Calculated properties

Ta2V4Ga3N3 (C2/c, no. 15) / DFT-r2SCAN / average Bader charge of Ta: 1.44 e / average Bader charge of V: 1.16 e / average Bader charge of Ga: -0.71 e / average Bader charge of N: -1.79 e
RaAg6F12 (R-3m, no. 166) / DFT-r2SCAN / Ag 4d orbital occupancy per atom: 9.5 / normalized first moment of the occupied Ag 4d projected density of states about the VBM: -2.46 eV / F 2p orbital occupancy per atom: 5.7 / normalized first moment of the occupied F 2p projected density of states about the VBM: -3.76 eV
Ir4Ni (R-3m, no. 166), (0001)-plane biaxial strain: -3%, cell clamped out of plane / DFT-r2SCAN / minimum optical phonon frequency ω_min at the Γ point (imaginary modes negative): 72.46 1/cm
K2CuF4 (I4/mmm, no. 139) / DFT-r2SCAN / magnetic moment per atom: 0.14 Bohr magnetons per atom
C14H10Hg2S2 (P-1, no. 2) / DFT-HSE06 / calculated bandgap: 2.35 eV
Ge2SbO6 (P42/mnm) / r²SCAN+rVV10, for the best-conducting or the mean polarisation / Epl of the lowest plasmon mode (best-conducting or average polarization): 1.40 eV
In5N2PSbAs (Cm) / DFT-PBEsol / mean density of states in a window of roughly ±0.4 eV centred on EF: 0.146 states/eV per atom / mixing energy relative to In5N2PAs2 and In5N2PSb2 in the Cm structure: -1.304 meV/atom
YAg2Zn2 (I4/mmm, no. 139), under biaxial strain of -2.4% in the (110) plane / DFT-HSE06 / minimum optical phonon frequency ω_min at the Γ point (imaginary modes negative): 91.38 1/cm
CoAuS2 (P63/mmc) / r²SCAN with spin–orbit coupling (remark: The undoped crystal's own electrons and holes change the coefficient by 10 μV/K or more up to 10¹⁹ per cm³ at 600 K and up to 10²⁰ at 900 K, and the second set's often at heavier doping and lower temperature too. Those values, of which some even have their sign reversed, hang on the gap, and on giving electrons and holes the same relaxation time. r2SCAN usually makes a gap too narrow. HSE06 gives these bands a gap of 1.17 eV) / σ/τ (undoped, 300 K): 0.00066 ×10¹⁸ per Ω m s / σ/τ (undoped, 600 K): 0.15 ×10¹⁸ per Ω m s / σ/τ (undoped, 900 K): 1.2 ×10¹⁸ per Ω m s
SrAlON (Pca2_1, no. 29) / DFT-r2SCAN / static relative permittivity: 12.8
NbO-type WN / DFT-r2SCAN / mean atomic volume: 11.5 Å3/atom [experimental value: WN (P-6m2): volume = 10.23 Å³/atom (diffraction)]
OsSi4As4 (P1, no. 1) / DFT-r2SCAN / density-of-states mass of conduction electrons: 1.4 m0 / conduction-band effective DOS at room temperature: 4e+19 cm⁻³ / energy difference between the first and second conduction bands: 0.20 eV / hole effective mass mp*: 1.0 m0 / hole DOS mass mdh: 1.0 m0 / hole effective density of states (Nv) at room temperature: 2.7e+19 cm⁻³